Simulation summary

ordered Zn0.75Cd0.25S (P-43m); GGA-PBEsol; mean linear expansion coefficient α at 300 K: 6.047 ×10⁻⁶ K⁻¹; Grüneisen parameter at 300 K: 0.733; C_p at 300 K: 45.54 J/(mol K); S_298.15: 62.26 J/(mol K)
B3 BeTe; GGA-PBEsol; mean linear expansion coefficient α at 300 K: 7.336 ×10⁻⁶ K⁻¹; Grüneisen parameter at 300 K: 0.861; C_p at 300 K: 41.30 J/(mol K); S_298.15: 52.70 J/(mol K) [expt.: linear thermal expansion coefficient = 7.66 10⁻⁶/K (zinc blende, 300 K)]
F1 K1 (Fm-3m), under 5 GPa; PET-OMAD-S (machine-learned potential); mean linear expansion coefficient α at 300 K: 18.57 ×10⁻⁶ K⁻¹; Grüneisen parameter at 300 K: 1.363; C_p at 300 K: 47.28 J/(mol K); S_298.15: 59.98 J/(mol K) [expt.: F1 K1 (Fm-3m) at ambient pressure: heat capacity = 49.04 J/(mol K) (298 K), standard entropy = 66.55 J/(mol K) (298 K); F1 K1 (NaCl structure, Fm-3m) at ambient pressure: Grüneisen parameter = 1.52 (from thermal data); F1 K1 (cubic, Fm-3m) at ambient pressure: linear thermal expansion coefficient = 31.4 10⁻⁶/K]
Ta7 W1 (Im-3m); GGA-PBEsol; mean linear expansion coefficient α at 300 K: 6.109 ×10⁻⁶ K⁻¹; Grüneisen parameter at 300 K: 1.686; C_p at 300 K: 201.60 J/(mol K); S_298.15: 316.16 J/(mol K)
B1 SrO; GGA-PBE; mean linear expansion coefficient α at 300 K: 14.29 ×10⁻⁶ K⁻¹; Grüneisen parameter at 300 K: 1.699; C_p at 300 K: 46.26 J/(mol K); S_298.15: 56.90 J/(mol K) [expt.: linear thermal expansion coefficient = 13.5 10⁻⁶/K (NaCl type), Grüneisen parameter = 1.68 (NaCl structure, thermodynamic), heat capacity = 44.5 J/(mol K) (298.15 K), standard entropy = 54.43 J/(mol K) (298 K)]
Cr3Si-type Nb3Sb; PET-OMAD-S (machine-learned potential); mean linear expansion coefficient α at 300 K: 8.023 ×10⁻⁶ K⁻¹; Grüneisen parameter at 300 K: 1.825; C_p at 300 K: 95.96 J/(mol K); S_298.15: 131.64 J/(mol K) [expt.: Nb0.75Sb0.25 (alloy, Pm-3n): heat capacity = 24.45 J/(mol K) (300 K, heat-pulse calorimetry)]
Cu3Au-type Cu3Pd; GGA-PBEsol; mean linear expansion coefficient α at 300 K: 12.60 ×10⁻⁶ K⁻¹; Grüneisen parameter at 300 K: 2.070; C_p at 300 K: 97.40 J/(mol K); S_298.15: 130.60 J/(mol K)
Hf3TaC4 (Pm-3m); GGA-PBEsol; mean linear expansion coefficient α at 300 K: 5.513 ×10⁻⁶ K⁻¹; Grüneisen parameter at 300 K: 1.756; C_p at 300 K: 151.44 J/(mol K); S_298.15: 158.24 J/(mol K)
zinc-blende BAs; PET-OMAD-S (machine-learned potential); mean linear expansion coefficient α at 300 K: 3.971 ×10⁻⁶ K⁻¹; Grüneisen parameter at 300 K: 0.755; C_p at 300 K: 34.80 J/(mol K); S_298.15: 32.98 J/(mol K) [expt.: linear thermal expansion coefficient = 4.2 10⁻⁶/K (zinc blende, 300 to 773 K, powder XRD), Grüneisen parameter = 0.82 (cubic), heat capacity = 32.382 J/(mol K) (298.15 K), standard entropy = 31.5 J/(mol K) (298 K)]
B2 NiAl; GGA-PBEsol; mean linear expansion coefficient α at 300 K: 11.80 ×10⁻⁶ K⁻¹; Grüneisen parameter at 300 K: 1.922; C_p at 300 K: 45.90 J/(mol K); S_298.15: 51.00 J/(mol K) [expt.: linear thermal expansion coefficient = 14.5 10⁻⁶/K (mean up to 600 C), heat capacity = 10.984 cal/(mol K) (298 K), standard entropy = 54.1 J/(mol K) (cubic, 298 K)]
IrRh (P4/mmm); GGA-PBEsol; mean linear expansion coefficient α at 300 K: 6.787 ×10⁻⁶ K⁻¹; Grüneisen parameter at 300 K: 2.393; C_p at 300 K: 49.50 J/(mol K); S_298.15: 65.64 J/(mol K)
PbF2 (Fm-3m); PET-OMAD-S (machine-learned potential); mean linear expansion coefficient α at 300 K: 34.59 ×10⁻⁶ K⁻¹; Grüneisen parameter at 300 K: 3.127; C_p at 300 K: 78.09 J/(mol K); S_298.15: 114.48 J/(mol K) [expt.: linear thermal expansion coefficient = 25.4 10⁻⁶/K (295 K, X-ray diffraction), Grüneisen parameter = 2.08 (fluorite, thermal expansion data), heat capacity = 74.27 J/(mol K) (beta, 298.15 K), standard entropy = 114.4 J/(mol K) (β, 298.15 K)]
ZnTe (F-43m), at 1 GPa; GGA-PBEsol; mean linear expansion coefficient α at 300 K: 6.890 ×10⁻⁶ K⁻¹; Grüneisen parameter at 300 K: 0.786; C_p at 300 K: 48.20 J/(mol K); S_298.15: 81.22 J/(mol K) [expt.: ZnTe (F-43m) at ambient pressure: linear thermal expansion coefficient = 8.2 10⁻⁶/K (300 K); ZnTe (zincblende, F-43m) at ambient pressure: Grüneisen parameter = 0.07 (low-temperature limit, from thermal expansion), heat capacity = 49.7 J/(mol K) (298 K), standard entropy = 77.8 J/(mol K) (298 K)]
xenotime-type LuPO4; PET-OMAD-S (machine-learned potential); mean linear expansion coefficient α at 300 K: -1.224 ×10⁻⁶ K⁻¹; linear thermal expansivity normal to the c-axis at 300 K: -0.439 ×10⁻⁶ K⁻¹; linear expansion coefficient α_∥c at 300 K: -2.793 ×10⁻⁶ K⁻¹; Grüneisen parameter at 300 K: -0.162; C_p at 300 K: 103.98 J/(mol K); S_298.15: 110.94 J/(mol K) [expt.: linear thermal expansion coefficient = 6.2 10⁻⁶/K (zircon, 293 to 1273 K, dilatometer), linear thermal expansion coefficient = 6 10⁻⁶/K (in the basal plane, 298 to 1273 K, high-temperature powder XRD), linear thermal expansion coefficient = 7.25 10⁻⁶/K (zircon, along c, 298 to 1273 K, high-temperature XRD), heat capacity = 99.72 J/(mol K) (298.15 K, fit to adiabatic and drop calorimetry), standard entropy = 99.72 J/(mol K) (298.15 K, adiabatic calorimetry)]
ordered Si0.25Ge0.75O2 (Immm); PET-OMAD-S (machine-learned potential); mean linear expansion coefficient α at 300 K: 5.625 ×10⁻⁶ K⁻¹; Grüneisen parameter at 300 K: 1.261; C_p at 300 K: 50.34 J/(mol K); S_298.15: 38.37 J/(mol K)
Mg4Ag4BiSb3 (P-43m); GGA-PBEsol; mean linear expansion coefficient α at 300 K: 16.36 ×10⁻⁶ K⁻¹; Grüneisen parameter at 300 K: 1.839; C_p at 300 K: 298.1 J/(mol K); S_298.15: 484.9 J/(mol K)